Computed values

Compound	Symmetry	System	experiment	Method	Mean atomic volume [A^3/atom]
Y5Rh2Ag	I4/mcm, tetragonal	-	-	DFT-r2SCAN	24.9
K2InScS4	P-3m1, trigonal	-	-	vdW-DF-cx	23.2
Rb4AuICl2	P2/m	-	-	DFT-PBEsol	39.6
NaInHfF6	P312, trigonal	-	-	DFT-r2SCAN	18.0
LaMgN3	P-1	-	-	DFT-r2SCAN	13.7
In2PBi	I-42d, tetragonal	-	-	DFT-PBEsol	30.9
K8TiP4	Fd-3m, cubic	-	-	r2SCAN+rVV10	31.7
Ti2W10Al3Cu	Fmm2, orthorhombic	+1.5% biaxial strain in the (001) plane	-	DFT-HSE06	15.5
BaMgPdAg	R3m, rhombohedral	-	-	DFT-r2SCAN	26.8
LuTi2Co3	P4/mmm, tetragonal	-	-	DFT-PBEsol	13.9
LaSe2I2	P-1	-	-	r2SCAN+rVV10	41.7
ordered LaCuSb0.5P0.5	P-6m2, hexagonal	-	-	DFT-PBEsol	21.7
MgCd5Se2Te4	P3m1	-	-	r2SCAN+D4	32.4
ordered PbS0.25Se0.5Te0.25	R3m, rhombohedral	-	-	DFT (LDA)	28.1
Ba2CuZn	P6_3/mmc, hexagonal	-	-	r2SCAN+rVV10	36.9
LuLi2Ag3	P-3m1	-	-	DFT-r2SCAN	18.3
NaCrTe2	R-3m, rhombohedral	-	-	DFT-PBEsol	30.0
TaRh2Pd	P4/mmm	-	-	DFT-r2SCAN	14.7
WRu2Zn	Fm-3m, cubic	at 10 GPa	-	LAK	14.0
PdNi5	P-6m2	-	-	DFT (LDA)	10.9
Ti3H	R-3m, rhombohedral	-	-	DFT-r2SCAN	13.6
2H-WSe2	-	+4.5% biaxial strain in the (0001) plane	unstrained WSe2 (P63/mmc): volume 20.26 Å³/atom (diffraction)	rVV10	23.0
Fe3Co	P6_3/mmc, hexagonal	-	-	DFT-r2SCAN	11.7
ordered Zr3Mo0.5W1.5	Amm2, orthorhombic	-	-	DFT-r2SCAN	19.8